Calculated properties

According to PBE, hcp Y (P63/mmc, No. 194) (remark: without LO-TO splitting) has an ω_max(Γ) of 150 cm⁻¹.

According to PBEsol, BeK4P2 (R-3m, No. 166) (remark: without LO-TO splitting) has an ω_max(Γ) of 859 cm⁻¹.

According to PBEsol, CN2NbW2 (P3m1, No. 156) has an elastic stiffness coefficient c33 of 777.9 GPa, an elastic stiffness coefficient c44 of 194.8 GPa, an orientationally averaged unscreened plasma frequency of 4.345 eV, an ab-plane unscreened plasma frequency of 4.606 eV, a free-carrier plasma energy in the c direction of 3.768 eV and a ρ0λ averaged over transport directions of 13.02 10⁻¹⁶ Ω m².

According to optB88-vdW, FeIr3 (Pm-3m, No. 221) (remark: not the ground state) has an electronic DOS in a window of about ±0.2 eV centered on the Fermi energy of 1.244 states/eV per atom, a mean carrier speed at the Fermi energy of 3.216 10⁵ m/s, a spin polarization P close to the Fermi level of 32.06 % and a maximum spin magnetic moment on a single atom of 2.735 μB.

At the r2SCAN+rVV10 level, AlH4Li (Cmmm, No. 65) shows a magnetic moment per atom of 0.00 μ_B/atom.

According to r2SCAN, BGaP2 (P-4m2, No. 115) has a formation energy from the elements of -0.25 eV per atom.

According to r2SCAN, NaNiAsO4 (R-3) has a calculated bandgap energy of 2.98 eV.

According to PBE, rhombohedral KNbO3 (R3m, No. 160) (uniaxial ε_[0001] = +1%, ε⊥ = 0) has a ΔE vs. the undeformed cell of 0.517 meV/atom and a σ (uniaxial, tension positive) of 1.874 GPa.

According to PBE, O3Pd2 (Cmmm, No. 65) has a D_calc of 7.38 g/cm^3, a formation energy with respect to competing phases of -6 meV/atom, a crystal binding energy relative to isolated atoms of 3.76 eV per atom and a total density of states (TDOS) at EF of 0.36 per eV per atom.

At the r2SCAN level, B2C2Mg (Pnma, No. 62) shows a magnetic moment per atom of 0.00 μ_B/atom.

According to r2SCAN+rVV10, K2AgAs (Cmcm) has a volume of 29.0 Å^3/atom. Measurements on K2AgAs (C2221) find a volume of 29.86 Å³/atom (diffraction).

At the r2SCAN+rVV10 level, I2Pb2S (R-3m, No. 166) shows a formation energy from the elements of -0.69 eV per atom.

At the PBEsol level, Be2CaN2 (I4/mcm, No. 140) shows a min. optical phonon freq. at Γ (imag. as negative) of 136.4 cm⁻¹, an average lattice thermal conductivity at 300 K of 13.18 W/mK, a lattice contribution to the thermal conductivity normal to the c axis at 300 K of 16.44 W/mK, a c-axis κ_lat at 300 K of 6.643 W/mK and an isotropic average of the lattice thermal conductivity tensor at 300 K in the absence of isotopic disorder of 13.37 W/mK.

At the r2SCAN level, AgAl3Te5 (C2221, No. 20) shows a D_calc of 4.84 g/cm^3, a formation energy with respect to competing phases of 18 meV/atom and a crystal binding energy relative to isolated atoms of 3.27 eV per atom.

At the DD-r2SCANH with spin-orbit coupling level, O5Sb2 (C2/c, No. 15) shows a calculated bandgap energy of 3.39 eV. When O5Sb2 (phase not stated) is measured, the band gap is 3.0 eV (anodic passive film on the metal).

At the r2SCAN solubility by mass action in a pair-diffusion simulation level, 32-nm-thick silicon with 3.2×10²⁰ P atoms/cm³ on a wafer with 5×10¹⁸ Ga atoms/cm³ following heat treatment at 1200 °C for 0.0016 s shows an electrically active impurity concentration at the surface of 25.7 10¹⁹ cm⁻³.

According to rVV10, KLaS2 (R-3m) (at 4.5 GPa) has an effective mass of electrons of 0.56 m0.

According to r2SCAN, V2BC (Cmcm) has a magnetic moment per atom of 0.00 μ_B/atom.

At the PET-OMAD-S (machine-learned potential) level, collapsed tetragonal As2CaFe2 (I4/mmm, No. 139) shows an elastic stiffness coefficient c44 of 59.56 GPa, a Poisson's ratio (Voigt–Reuss–Hill average) of 0.233, a speed of sound (longitudinal, polycrystalline) of 5.306 km/s, a vt (polycrystal) of 3.130 km/s and a Debye temperature derived from elastic moduli of 411.5 K. When it is measured, the Debye temperature is 267 K (single crystal, calorimetric, relaxation calorimetry).

According to PBEsol, antifluorite Na2Te (uniaxial ε_[110] = +1.6%, ε⊥ = 0) has a mean NN distance of 3.140 Å, a min. Te–1NN distance of 3.140 Å and a longest center-to-vertex distance in the Te coordination polyhedron of 3.164 Å.

At the PBEsol level, 2H-LiNbS2 shows a min. optical phonon freq. at Γ (imag. as negative) of 61.20 cm⁻¹, an average lattice thermal conductivity at 300 K of 15.29 W/mK, a lattice contribution to the thermal conductivity normal to the c axis at 300 K of 21.27 W/mK and an isotropic average of the lattice thermal conductivity tensor at 300 K in the absence of isotopic disorder of 15.50 W/mK.

According to PET-OMAD-S (machine-learned potential), GaF3 (R-3c) has an incompressibility of 36 GPa. Experiment gives it a bulk modulus of 28 GPa (powder, angle-dispersive X-ray diffraction up to 10 GPa).

At the r2SCAN level, AlGeMg (P4/nmm, No. 129) shows a solar absorptance of a flat surface of 33 %, a negative of the ratio of the real to the imaginary part of the permittivity at 250 nm of 1.92, a reflectance at 250 nm of 77 %, a light transmittance τv of a layer of thickness 10 nm under daylight illumination of 29 % and a 250 nm reflectivity contrast between light polarizations of 2 points.

At the r2SCAN level, BiNa2O6Sb (R3, No. 146) shows a dimensionless Fröhlich parameter α (electrons) of 1.73, a large electron polaron binding energy of 105.2 meV, an average energy of the polar LO modes of 60 meV, a high-frequency dielectric constant ε∞ used in the polaron model of 3.58 and a static dielectric constant used in the polaron calculation of 8.5.